With PBEsol+DMFT, we obtain for SrCaNb₂O₆ (space group P4/mmm) (periodic 2/2 multilayer) a Sommerfeld coefficient γ of 8.17 mJ/(mol K²).

Calculations on Ba₃Cu₄P₄ (space group P-3m1) with r²SCAN yield an energy above the convex hull of 78 meV atom⁻¹, a cohesive energy of 3.91 eV per atom, a DOS at EF of 0.45 per eV per atom, a band-structure Sommerfeld coefficient γ_band of 11.6 mJ/(mol K²) and a mass density of 5.44 g/cm³.

Calculations on Sn2VS3Te3 (space group P3m1) with PBEsol+DMFT yield a Sommerfeld coefficient γ of 50.139 mJ/(mol K²).

Calculations on Dy₃GaO₆ (space group Cmc2₁) with r²SCAN yield a lattice vibrational entropy at 50 K of 15 J/(mol K), a lattice vibrational entropy at 100 K of 56 J/(mol K), a lattice vibrational entropy at 200 K of 141 J/(mol K), a lattice vibrational entropy at 298 K of 213 J/(mol K), a lattice vibrational entropy at 600 K of 366 J/(mol K) and a lattice vibrational entropy at 1000 K of 488 J/(mol K).

Calculations on the (10-10) surface plane of Sc₃Ru₃Ge₂Si (space group P-62m) (slab thickness = 12.0 Å) with PBEsol+DMFT yield a Sommerfeld coefficient γ of 12.816 mJ/(mol K²).

With PBEsol+DMFT, we obtain for infinite-layer SrCuO₂ (+1.6% (001) biaxial strain) a Sommerfeld coefficient γ of 2.692 mJ/(mol K²).

With PET-OMAD-S (machine-learned potential), we obtain for InGa₂NAs₂ (space group Cm) a lowest zone-center optical phonon frequency (negative if imaginary) of 61.36 cm^-1, a directionally averaged linear coefficient of thermal expansion (CTE) at 300 K of 7.523 10⁻⁶/K, a mean Gruneisen parameter ⟨γ⟩ (300 K) of 0.946, a molar heat capacity at constant pressure and 300 K of 135.06 J/(mol K) and an entropy at 298.15 K of 185.28 J/(mol K).

With PBEsol+DMFT, we obtain for infinite-layer CaCuO₂ (-0.75% [110] uniaxial strain) a Sommerfeld coefficient γ of 3.736 mJ/(mol K²).

With PET-OMAD-S (machine-learned potential), we obtain for InAlPAs (space group P3m1) a lowest zone-center optical phonon frequency (negative if imaginary) of 55.62 cm^-1, a directionally averaged linear coefficient of thermal expansion (CTE) at 300 K of 4.425 10⁻⁶/K, an in-plane (⊥ c) coefficient of linear thermal expansion at 300 K of 6.377 10⁻⁶/K, a linear expansion coefficient α∥c at 300 K of 0.521 10⁻⁶/K, a mean Gruneisen parameter ⟨γ⟩ (300 K) of 0.559 and a molar heat capacity at constant pressure and 300 K of 89.76 J/(mol K).

Calculations on La₆Rh₃Pd (space group P2₁/m) with r²SCAN yield an energy above the convex hull of 21 meV atom⁻¹, a cohesive energy of 5.08 eV per atom, a DOS at EF of 0.76 per eV per atom, a band-structure Sommerfeld coefficient γ_band of 17.8 mJ/(mol K²) and a mass density of 7.10 g/cm³.

Calculations on BaBeSiO₄ (space group Cm) with r2SCAN, quasi-harmonic to first order, at constant pressure, with the electrons' part, if any yield a heat capacity at constant pressure at 300 K (r2SCAN) of 116.9 J/(mol K).

With PBEsol with the coupling to phonons, we obtain for La3Ni2B2N3 (space group I4/mmm) a γ of 13.08 mJ/(mol K²). In the lab, it shows a Sommerfeld coefficient of 26 mJ/(mol K²) (roughly, with some nitrogen vacancies, from the low-temperature heat capacity, on a polycrystal).

Calculations on LaAuSn (space group P6₃mc) with r²SCAN yield a molar heat capacity at constant volume at 50 K of 42.3 J/(mol K), a molar heat capacity at constant volume at 100 K of 63.0 J/(mol K), a molar heat capacity at constant volume at 200 K of 71.4 J/(mol K), a molar heat capacity at constant volume at 298 K of 73.2 J/(mol K), a molar heat capacity at constant volume at 600 K of 74.4 J/(mol K) and a molar heat capacity at constant volume at 1000 K of 74.7 J/(mol K).

With r²SCAN, we obtain for CsCl-type RhIn (space group Pm-3m) an energy above the convex hull of 0.0 meV atom⁻¹, a cohesive energy of 4.44 eV per atom, a DOS at EF of 0.64 per eV per atom, a band-structure Sommerfeld coefficient γ_band of 3.04 mJ/(mol K²) and a mass density of 10.99 g/cm³.

With r²SCAN, we obtain for ThNi2Zn (space group R-3m) an energy above the convex hull of 0.0 meV atom⁻¹, a cohesive energy of 4.60 eV per atom, a DOS at EF of 0.50 per eV per atom, a band-structure Sommerfeld coefficient γ_band of 4.68 mJ/(mol K²), a mass density of 10.1 g/cm³ and a formation energy with SOC of -0.438 eV per atom.

With r2SCAN+rVV10, we obtain for CePdBi (space group F-43m) a molar heat capacity at constant volume at 50 K of 39.9 J/(mol K), a molar heat capacity at constant volume at 100 K of 62.7 J/(mol K), a molar heat capacity at constant volume at 200 K of 71.4 J/(mol K), a molar heat capacity at constant volume at 298 K of 73.2 J/(mol K), a molar heat capacity at constant volume at 600 K of 74.4 J/(mol K) and a molar heat capacity at constant volume at 1000 K of 74.7 J/(mol K).

Calculations on Ag₃MoI₂Cl₆ (space group C2/m) with r2SCAN+U+rVV10 yield an energy above the convex hull of 72 meV atom⁻¹, a DOS at EF of 0.36 per eV per atom, a band-structure Sommerfeld coefficient γ_band of 10.2 mJ/(mol K²) and a mass density of 4.70 g/cm³.

Calculations on Nb₆CrRu (space group I4/mmm) with r²SCAN yield an energy above the convex hull of 72 meV atom⁻¹, a cohesive energy of 6.11 eV per atom, a DOS at EF of 0.62 per eV per atom, a band-structure Sommerfeld coefficient γ_band of 11.76 mJ/(mol K²) and a mass density of 8.89 g/cm³.

Calculations on a thin (11-20)-oriented layer of vanadium monoxide (VO) (ca. 9 Å thick, outermost oxygen exchanged for sulfur) with PBEsol+DMFT yield a Sommerfeld coefficient γ of 5.314 mJ/(mol K²).

Calculations on Be₂GeSiP₄ (space group I-4) with r²SCAN yield a lattice vibrational entropy at 50 K of 5.6 J/(mol K), a lattice vibrational entropy at 100 K of 28.0 J/(mol K), a lattice vibrational entropy at 200 K of 87.2 J/(mol K), a lattice vibrational entropy at 298 K of 141.6 J/(mol K), a lattice vibrational entropy at 600 K of 261.6 J/(mol K) and a lattice vibrational entropy at 1000 K of 359.2 J/(mol K).

Calculations on Y2Au4InAl3 (space group P-4m2) with r²SCAN yield an energy above the convex hull of 34 meV atom⁻¹, a cohesive energy of 4.23 eV per atom, a DOS at EF of 0.45 per eV per atom, a band-structure Sommerfeld coefficient γ_band of 10.7 mJ/(mol K²), a mass density of 9.50 g/cm³ and a formation energy with SOC of -0.751 eV per atom.

Calculations on CrNi₅Rh₂ (space group Pbam) with r²SCAN yield an energy above the convex hull of 57 meV atom⁻¹, a cohesive energy of 4.70 eV per atom, a DOS at EF of 1.17 per eV per atom, a band-structure Sommerfeld coefficient γ_band of 22.08 mJ/(mol K²) and a mass density of 9.75 g/cm³.

With r2SCAN+rVV10, we obtain for Ba₆PtN (space group P-31m) an energy above the convex hull of 76 meV atom⁻¹, a cohesive energy of 3.47 eV per atom, a DOS at EF of 0.59 per eV per atom, a band-structure Sommerfeld coefficient γ_band of 11.04 mJ/(mol K²), a mass density of 4.35 g/cm³ and a formation energy with SOC of -0.413 eV per atom.

Calculations on a thin (110)-oriented layer of VPt₈ (ca. 12 Å thick, outermost platinum exchanged for nickel) with PBEsol+DMFT yield a Sommerfeld coefficient γ of 37.620 mJ/(mol K²).

With PBEsol, we obtain for Sr₂CaO₃ (space group P-3m1) a molar heat capacity at constant pressure and 300 K of 135.12 J/(mol K), an entropy at 298.15 K of 151.32 J/(mol K), a n∞ (orientational average) of 1.974 and an optical birefringence (extraordinary minus ordinary) of 0.002.

Calculations on amorphous nickel-titanium-aluminum-phosphorus (44 at.% Ni, 27 at.% Ti, 19 at.% Al and 10 at.% P) with r²SCAN (remark: a learned potential made the glass; some cells are partly ordered) yield an electronic density of states at the Fermi energy of 0.65 per eV per atom and a noninteracting Sommerfeld coefficient of 1.8 ×10⁻⁴ k_B/K per atom.

With PBEsol+DMFT, we obtain for Co₆SiSb (space group P4/mmm) (-2.25% [001] uniaxial strain) a Sommerfeld coefficient γ of 57.952 mJ/(mol K²).

With r²SCAN, we obtain for Sr₆Au₅Sb (space group Immm) an energy above the convex hull of 66 meV atom⁻¹, a cohesive energy of 3.38 eV per atom, a DOS at EF of 0.48 per eV per atom, a band-structure Sommerfeld coefficient γ_band of 13.6 mJ/(mol K²), a mass density of 7.86 g/cm³ and a formation energy with SOC of -0.834 eV per atom.

Calculations on CoPt2Ge4 (space group C2/m) with r²SCAN yield an energy above the convex hull of 51 meV atom⁻¹, a cohesive energy of 4.79 eV per atom, a DOS at EF of 0.23 per eV per atom, a band-structure Sommerfeld coefficient γ_band of 3.71 mJ/(mol K²), a mass density of 10.96 g/cm³ and a formation energy with SOC of -0.258 eV per atom.

With r²SCAN, we obtain for Zr₃Co₅B₂ (space group P4/mbm) an energy above the convex hull of 64 meV atom⁻¹, a cohesive energy of 5.72 eV per atom, a DOS at EF of 0.45 per eV per atom, a band-structure Sommerfeld coefficient γ_band of 10.7 mJ/(mol K²) and a mass density of 7.85 g/cm³.

With PBEsol+DMFT, we obtain for the (001) surface of CoPt2 (space group Cmcm) (9.5 Å film) a Sommerfeld coefficient γ of 67.20 mJ/(mol K²).

With r2SCAN+rVV10, we obtain for LaScSb₂ (space group R-3m) an energy above the convex hull of 30 meV atom⁻¹, a cohesive energy of 4.80 eV per atom, a DOS at EF of 0.13 per eV per atom, a band-structure Sommerfeld coefficient γ_band of 1.24 mJ/(mol K²), a mass density of 5.96 g/cm³ and a formation energy with SOC of -1.299 eV per atom.